Calculated properties

At the HSE06 level, PbLaAgS2Se in Cmcm shows a calculated Eg^dir of 2.472 eV.
At the PBEsol level, TlMgInI2Br4 in C2 (in the TlCdInI2Br4 lattice) shows a calculated Eg^dir of 2.101 eV.
At the HSE06 level, Cd3Be2STe4 in Cm (shear strain of +1.5% between the [010] and [100] directions) shows a calculated Eg^dir of 1.988 eV, a strain-induced change in total energy of 0.335 meV/atom and a σ_shear of 0.260 GPa.
At the r2SCAN level, Mg4SnSe2Te3 in R3m (ε_biax = -1% in the (0001) plane) shows a calculated Eg^dir of 1.607 eV.
According to HSE06, strontium sulfate (SrSO4) in I41/amd (in the CaSO4 lattice) has a calculated Eg^dir of 8.591 eV.
At the LDA level, K3LaBr6 in C2/m shows a calculated Eg^dir of 3.930 eV.
In experiments on Pb0.8Sn0.2Te (alloy, Fm-3m), the band gap is 0.21 eV (300 K, p-type, electrolyte contact, near-surface region, capacitance-voltage extrapolation). According to rev-vdW-DF2, Pb4SnTe5 in R-3m has a calculated Eg^dir of 0.698 eV.
Measurements on In0.2Ga0.8N (alloy, P63mc) find a band gap of 2.66 eV (film, 45 nm, band-edge photoluminescence peak). According to HSE06, ordered In0.2Ga0.8N in Imm2 has a calculated Eg^dir of 2.179 eV.
According to HSE06, Rb2PdF6 in P-3m1 has a calculated Eg^dir of 4.658 eV, a modulus of rigidity (Hill average) of 9.42 GPa, a VRH-averaged elastic modulus E of 24.63 GPa, a C11 of 46.14 GPa, a C12 of 16.67 GPa and a C13 of 11.06 GPa.
According to SCAN0, ordered AgGaS1.5Te0.25Se0.25 in P1 has a calculated Eg^dir of 2.821 eV.
At the HSE06 level, Li2TlAlSe4 in I-4 (-3% biaxial strain in the (001) plane, other dimensions held) shows a calculated Eg^dir of 2.458 eV.
According to LDA, Ba2LaSbO6 in C2/m has a calculated Eg^dir of 4.052 eV.
According to HSE06, Cd2HfO4 in C2/m ((001) in-plane biaxial strain of +2.25%, no out-of-plane cell relaxation) has a calculated Eg^dir of 3.068 eV, a strain-induced change in total energy of 8.136 meV/atom and a direction-averaged in-plane stress σip (positive for tension) of 3.963 GPa.
At the r²SCAN+D3(BJ) level, Janus SnSSe in P3m1 (+2% uniaxial strain along [11-20]) shows a calculated Eg^dir of 1.689 eV.
According to HSE06, BaTiTa2O8 in C2/m (in the BaTiV2O8 lattice) has a calculated Eg^dir of 4.876 eV.
As measured, unstrained PbO (P4/nmm) has a smallest direct gap of 2.84 eV (300 K, optical absorption). At the LDA level, orthorhombic lead(II) oxide ((100) in-plane biaxial strain of +3.6%, no out-of-plane cell relaxation) shows a calculated Eg^dir of 2.292 eV.